* NiCoRhO4 in P4122, at 600 K: r2SCAN+U median mean free path (MFP) of heat-conducting phonons 47 nm, median group velocity of heat-carrying phonons 3.2 km s⁻¹, median phonon scattering time for heat-carrying modes 12 ps
* cobalt(III) phosphate in P2$_1$/c, no. 14: HSE size of the largest magnetic moment inside any cobalt atomic sphere 2.97 μ_B, size of the largest magnetic moment inside any oxygen atomic sphere 0.14 μ_B; vs expt.: CoPO4 (Pnma): ordered moment = 3.1 μB (for Co, neutron powder diffraction)
* Sc2Ru2Al in Immm: r²SCAN avg. Bader charge (Sc) 1.54 e, avg. Bader charge (Ru) -2.21 e, avg. Bader charge (Al) 1.35 e
* CaRbS$_4$Ta in P2$_1$/m, no. 11: r2SCAN+rVV10 cohesion energy calculated with SO coupling 4.93 eV atom⁻¹
* HfLaPt in I4/mmm, no. 139, neutral vacancy on the lanthanum sublattice, under lanthanum-rich conditions: r²SCAN defect formation energy 2.33 eV
* GeMnSe$_4$Tl$_2$ in I$\bar{4}$2m, no. 121: r2SCAN+rVV10 shifted to the HSE06 gap calculated excess of the optical onset over the energy gap 0.70 eV, energy at which direct absorption first reaches 10 per micrometre 2.29 eV, direct-transition absorption coefficient α(589 nm) 6.0 per μm, ideal solar conversion efficiency of a 0.5 micron thick PV cell without phonon-assisted absorption 15.9 %
* (110) Mg$_6$NSi$_2$ surface in Fm$\bar{3}$m, no. 225, a half layer of Mg termination above Mg$_2$Si$_2$N: r²SCAN workfunction 3.03 eV
* GeSb$_2$Te$_4$(0001) (R$\bar{3}$m)/PbS(111) (Fm$\bar{3}$m) stack: r2SCAN+rVV10 work of separation 0.323 J/m^2, shortest film–substrate distance 3.50 Å
* potassium uranate in Pbam, no. 55: r²SCAN convex hull distance ΔE$_{hull}$ 13 meV atom⁻¹, cohesive energy of the solid 5.49 eV atom⁻¹, density 5.20 g cm⁻³, spin-orbit-corrected formation energy per atom -2.870 eV atom⁻¹; vs expt.: K2UO4 (I4/mmm): formation enthalpy = -1920.7 kJ/mol (298.15 K, solution calorimetry)
* O$_9$Sc$_4$Sr$_3$ in R3, no. 146: r²SCAN thin-film piezo coefficient e31f (max.) 0.72 C/m2, highest figure of merit for piezoelectric energy harvesting 1.8 GPa
* (103) CeGeRh$_2$Si surface in I4mm, no. 107: r²SCAN surface energy 1.40 J/m^2
* InPd in P63/mmc: HSE03 lowest optical phonon frequency at Γ (imaginary shown as negative) 119.0 1/cm
* C₁₂H₈AgN₅O₃ in C2, at 1.5 GPa: r2SCAN+D3(BJ) calculated band gap 1.78 eV
* ZrGe$_2$/β-Ga$_2$O$_3$(100) Schottky contact: r²SCAN interfacial energy -1.14 J/m^2
* Sc6RhBi2 in P-62m: r²SCAN CIELAB lightness L* 68, color coordinate a* 5, CIELAB b* (+ yellow, − blue) -4, chroma C* 6
* CoCuS$_4$ in P2/m, no. 10: r²SCAN λ$_{dip}$ (reflectance) 670 nm, reflectance at the local minimum of the reflection spectrum 21 %
* SrCuMgF6 in C2/c: r2SCAN+U formation energy from the elements -3.30 eV atom⁻¹
* As$_3$Ca$_2$Zn$_2$ in C2/m, no. 12, conduction-band electrons: r2SCAN with spin–orbit coupling (remark: The undoped crystal's own electrons and holes change the coefficient by 10 μV/K or more up to 10¹⁸ per cm³ at 600 K and up to 10¹⁹ at 900 K, and the second set's often at heavier doping and lower temperature too. Those values, of which some even have their sign reversed, hang on the gap, and on giving electrons and holes the same relaxation time. r2SCAN usually makes a gap too narrow. HSE06 gives these bands a gap of 0.80 eV) thermopower at 300 K for a doping level of 1e+18 cm⁻³ -440 μV/K, thermopower at 300 K for a doping level of 1e+19 cm⁻³ -253 μV/K, thermopower at 300 K for a doping level of 1e+20 cm⁻³ -106 μV/K, thermopower at 300 K for a doping level of 1e+21 cm⁻³ -14 μV/K
* Sc4BiSb3Te4 in I4mm, on the lattice of Sc4BiSb3Se4: r2SCAN+SOC density of states within about 0.4 eV of the Fermi energy 0.394 states/eV per atom
* GaGeV8S16 in P-4m2: r²SCAN formation energy from the elements -1.09 eV atom⁻¹
* Cs$_2$K$_2$O in Cmcm, no. 63: r²SCAN bulk modulus B 6 GPa
* Ca2Ge7O16 in P-4b2, Ge on Ca's site: HSE (remark: further charges may be stable) (+2/0) level relative to the valence band maximum 2.12 eV, (+2/0) level's depth below the conduction band minimum 2.98 eV
* Au$_2$Bi$_5$Ca$_4$ in P2/m, no. 10: r2SCAN+rVV10 ħω_p (intraband, unscreened) 5.29 eV, smallest principal Drude plasma energy ħω_p 3.02 eV, lowest plasmon energy 11.77 eV, localized surface plasmon resonance quality factor −ε$_1$/ε$_2$ at 633 nm 0.59, solar absorptance of an opaque sample 31 %, luminous transmittance T$_{lum}$ for a 10 nm thin film 33 %
* C$_{28}$H$_{40}$O$_2$ in P$\bar{1}$, no. 2: r2SCAN+rVV10 bulk modulus B 10 GPa